Crystal  Space group  System  Theory  Result  experiment
SrSb  P-6m2  -  r2SCAN, harmonic  ratio of the lowest phonon gap's upper edge to its lower (1 if there is no gap) by r2SCAN 1; zero-point energy by r2SCAN 18.1 meV per atom; vibrational entropy at 298 K by r2SCAN 91.4 J/(mol K)  -
VO  Pmmn  -  harmonic phonons (r2SCAN, with PBE+U's Born charges)  ratio of the lowest phonon gap's upper edge to its lower (1 if there is no gap) by r2SCAN 1.14; zero-point energy by r2SCAN 64.2 meV per atom; vibrational entropy at 298 K by r2SCAN 34.6 J/(mol K); harmonic heat capacity at 298 K by r2SCAN 39.2 J/(mol K)  VO (Fm-3m): standard entropy 39 J/(mol K) (298 K, quoted from the tables of Robie), heat capacity 45.5 J/(mol K) (298.15 K)
copper niobium bromide (CuNbBr6)  R-3  -  r2SCAN+D4, harmonic  ratio of the lowest phonon gap's upper edge to its lower (1 if there is no gap) by r2SCAN 1.09; zero-point energy by r2SCAN 21.3 meV per atom; vibrational entropy at 298 K by r2SCAN 351.2 J/(mol K)  -
lead samarium oxide (Pb2Sm2O7)  Fd-3m  element: Sm  r2SCAN, harmonic  ratio of the lowest phonon gap's upper edge to its lower (1 if there is no gap) by r2SCAN 1.05; zero-point energy by r2SCAN 54.7 meV per atom; vibrational entropy at 298 K by r2SCAN 262 J/(mol K); mean frequency of Sm's vibrations by r2SCAN 122 cm⁻¹; mean force constant of Sm by r2SCAN 164 N/m; root-mean-square displacement of Sm along one axis at 0 K by r2SCAN 0.0328 Å  -
cesium copper sulfide (CsCu4S3)  P4/mmm  element: Cu  r2SCAN, harmonic  ratio of the lowest phonon gap's upper edge to its lower (1 if there is no gap) by r2SCAN 1.1; zero-point energy by r2SCAN 26.6 meV per atom; vibrational entropy at 298 K by r2SCAN 321.6 J/(mol K); mean frequency of Cu's vibrations by r2SCAN 98 cm⁻¹; mean force constant of Cu by r2SCAN 49 N/m; root-mean-square displacement of Cu along one axis at 0 K by r2SCAN 0.0588 Å  -
lithium magnesium hydride (LiMgH3)  R3c  -  r2SCAN, harmonic  ratio of the lowest phonon gap's upper edge to its lower (1 if there is no gap) by r2SCAN 1.17; zero-point energy by r2SCAN 129.3 meV per atom; vibrational entropy at 298 K by r2SCAN 50.5 J/(mol K)  -
lead neodymium oxide (Pb2Nd2O7)  Fd-3m  element: Nd  r2SCAN, harmonic  ratio of the lowest phonon gap's upper edge to its lower (1 if there is no gap) by r2SCAN 1.03; zero-point energy by r2SCAN 54.3 meV per atom; vibrational entropy at 298 K by r2SCAN 262 J/(mol K); mean frequency of Nd's vibrations by r2SCAN 127 cm⁻¹; mean force constant of Nd by r2SCAN 169 N/m; root-mean-square displacement of Nd along one axis at 0 K by r2SCAN 0.0331 Å  -
strontium difluoride (SrF2)  P-62m  -  r2SCAN, harmonic  ratio of the lowest phonon gap's upper edge to its lower (1 if there is no gap) by r2SCAN 1; zero-point energy by r2SCAN 39.5 meV per atom; vibrational entropy at 298 K by r2SCAN 84.6 J/(mol K)  SrF2 (Fm-3m): standard entropy 82.13 J/(mol K) (298 K)
calcium nickel nitride (CaNiN)  P42/mmc  at: X  r2SCAN, harmonic  ratio of the lowest phonon gap's upper edge to its lower (1 if there is no gap) by r2SCAN 1.75; zero-point energy by r2SCAN 59.7 meV per atom; vibrational entropy at 298 K by r2SCAN 66.0 J/(mol K); lowest phonon at X (negative if imaginary) by r2SCAN 108 cm⁻¹  -
cesium potassium iridium bromide (Cs2KIrBr6)  Fm-3m  element: Cs  r2SCAN, harmonic  ratio of the lowest phonon gap's upper edge to its lower (1 if there is no gap) by r2SCAN 1.33; zero-point energy by r2SCAN 17.9 meV per atom; vibrational entropy at 298 K by r2SCAN 515 J/(mol K); mean frequency of Cs's vibrations by r2SCAN 39 cm⁻¹; mean force constant of Cs by r2SCAN 13 N/m  -
Ba2I3PRb2  R-3m  element: Ba  r2SCAN+rVV10, harmonic  ratio of the lowest phonon gap's upper edge to its lower (1 if there is no gap) by r2SCAN 1.25; zero-point energy by r2SCAN 15.6 meV per atom; vibrational entropy at 298 K by r2SCAN 409.6 J/(mol K); harmonic heat capacity at 298 K by r2SCAN 196.0 J/(mol K); mean frequency of Ba's vibrations by r2SCAN 81 cm⁻¹; root-mean-square displacement of Ba along one axis at 298 K by r2SCAN with dispersion forces 0.117 Å  -
TlAcTe2  R3m  element: Tl  r2SCAN+rVV10, harmonic  ratio of the lowest phonon gap's upper edge to its lower (1 if there is no gap) by r2SCAN 1.11; zero-point energy by r2SCAN 13.3 meV per atom; vibrational entropy at 298 K by r2SCAN 218.0 J/(mol K); harmonic heat capacity at 298 K by r2SCAN 98.8 J/(mol K); mean frequency of Tl's vibrations by r2SCAN 40 cm⁻¹; root-mean-square displacement of Tl along one axis at 298 K by r2SCAN with dispersion forces 0.167 Å  -
PdPtBr4  R-3  -  r2SCAN+rVV10, harmonic  ratio of the lowest phonon gap's upper edge to its lower (1 if there is no gap) by r2SCAN 1.04; zero-point energy by r2SCAN 25.2 meV per atom; vibrational entropy at 298 K by r2SCAN 243.0 J/(mol K)  -
Hf-Ir-Cu-Sn compound Hf2IrCuSn2  I-42d  element: Sn  r2SCAN, harmonic  ratio of the lowest phonon gap's upper edge to its lower (1 if there is no gap) by r2SCAN 1; zero-point energy by r2SCAN 26.9 meV per atom; vibrational entropy at 298 K by r2SCAN 215.4 J/(mol K); mean frequency of Sn's vibrations by r2SCAN 148 cm⁻¹; mean force constant of Sn by r2SCAN 164 N/m; root-mean-square displacement of Sn along one axis at 0 K by r2SCAN 0.0328 Å  -
Li-Ga compound Li5Ga2  R-3m  -  r2SCAN, harmonic  ratio of the lowest phonon gap's upper edge to its lower (1 if there is no gap) by r2SCAN 1.36; zero-point energy by r2SCAN 45.3 meV per atom; vibrational entropy at 298 K by r2SCAN 184.8 J/(mol K)  -
CaTiO3  R3c  -  r2SCAN, harmonic  ratio of the lowest phonon gap's upper edge to its lower (1 if there is no gap) by r2SCAN 1.26; zero-point energy by r2SCAN 65.4 meV per atom; vibrational entropy at 298 K by r2SCAN 93.5 J/(mol K)  CaTiO3 (perovskite, Pnma): standard entropy 93.722 J/(mol K) (298 K)
lithium platinum niobium oxide (Li2PtNbO2)  P-6m2  -  r2SCAN, harmonic  ratio of the lowest phonon gap's upper edge to its lower (1 if there is no gap) by r2SCAN 1; zero-point energy by r2SCAN 63.0 meV per atom; vibrational entropy at 298 K by r2SCAN 118.2 J/(mol K)  -
silver cadmium bromide (AgCdBr3)  R3c  element: Ag  r2SCAN, harmonic  ratio of the lowest phonon gap's upper edge to its lower (1 if there is no gap) by r2SCAN 1; zero-point energy by r2SCAN 16.3 meV per atom; vibrational entropy at 298 K by r2SCAN 250.0 J/(mol K); mean frequency of Ag's vibrations by r2SCAN 61 cm⁻¹; mean force constant of Ag by r2SCAN 30 N/m; root-mean-square displacement of Ag along one axis at 0 K by r2SCAN 0.0578 Å  -
TlPaOCl4  C2/m  -  r2SCAN+rVV10, harmonic  ratio of the lowest phonon gap's upper edge to its lower (1 if there is no gap) by r2SCAN 1.3; zero-point energy by r2SCAN 29.0 meV per atom; vibrational entropy at 298 K by r2SCAN 291.2 J/(mol K)  -
AsCs8F21Hf4  P3m1  -  r2SCAN, harmonic  ratio of the lowest phonon gap's upper edge to its lower (1 if there is no gap) by r2SCAN 1.03; zero-point energy by r2SCAN 36.0 meV per atom; vibrational entropy at 298 K by r2SCAN 1285 J/(mol K)  -
Sr-Pd-Be compound SrPd3Be2  P6/mmm  at: L  r2SCAN, harmonic  ratio of the lowest phonon gap's upper edge to its lower (1 if there is no gap) by r2SCAN 1.42; zero-point energy by r2SCAN 39.3 meV per atom; vibrational entropy at 298 K by r2SCAN 188.4 J/(mol K); lowest phonon at L (negative if imaginary) by r2SCAN 38 cm⁻¹  -
AsBePSi  Cc  -  r2SCAN, harmonic  ratio of the lowest phonon gap's upper edge to its lower (1 if there is no gap) by r2SCAN 1.19; zero-point energy by r2SCAN 63.6 meV per atom; vibrational entropy at 298 K by r2SCAN 76.8 J/(mol K)  -
α-lithium aluminium oxide (LiAlO2)  R-3m  element: Li  r2SCAN, harmonic  ratio of the lowest phonon gap's upper edge to its lower (1 if there is no gap) by r2SCAN 1; zero-point energy by r2SCAN 85.3 meV per atom; vibrational entropy at 298 K by r2SCAN 46.0 J/(mol K); mean frequency of Li's vibrations by r2SCAN 377 cm⁻¹; mean force constant of Li by r2SCAN 63 N/m; root-mean-square displacement of Li along one axis at 0 K by r2SCAN 0.0836 Å  LiAlO2 (phase not stated): standard entropy 53.3 J/(mol K) (298 K)
B2BeO4  Cc  -  r2SCAN, harmonic  ratio of the lowest phonon gap's upper edge to its lower (1 if there is no gap) by r2SCAN 1; zero-point energy by r2SCAN 130.8 meV per atom; vibrational entropy at 298 K by r2SCAN 44.8 J/(mol K)  -